formula  space group  case  measured  functional  remark  result
BaAg2SnS4  I222  -  -  DFT-r2SCAN  -  frequency of the highest polar LO mode 368 1/cm
Na2Y2B2TeO10  P21/c  -  volume = 12.00 Å³/atom (293 K, diffraction)  DFT-r2SCAN  -  volume per atom 12.1 Å3/atom
Ba4LuRe2O12  R-3m  -  -  DFT-r2SCAN  -  square root of the per-axis mean-square displacement (MSD) of Ba at 0 K 0.038 Å; square root of the per-axis mean-square displacement (MSD) of Lu at 0 K 0.028 Å; square root of the per-axis mean-square displacement (MSD) of Re at 0 K 0.026 Å; square root of the per-axis mean-square displacement (MSD) of O at 0 K 0.061 Å
Ti4CO5  C2/m  (001)-oriented surface  -  the study of adsorption in BEEF-vdW (on RPBE's structures)  -  BEEF-vdW error estimate for E_ads(H) 0.21 eV
Mg8Pd2Ag  Cm  -  -  DFT-r2SCAN  -  resistivity–mean free path product along the worst axis 16.4 ×10⁻¹⁶ Ω m²
CaNiSn  P4/nmm  -1% uniaxial strain parallel to [001]  -  PET-OMat-S (machine-learned potential)  -  volume per atom 22.6 Å3/atom
C24H20ClNO2Se2  P-1  -  -  r²SCAN+D3(BJ)  without LO-TO splitting  highest Γ-point phonon frequency 3200 1/cm
BaGeO2(OH)2  Cc  -  -  DFT-r2SCAN  -  E_hull 0.0 meV atom⁻¹; cohesion energy 4.71 eV atom⁻¹; crystallographic density D_x 4.39 g/cc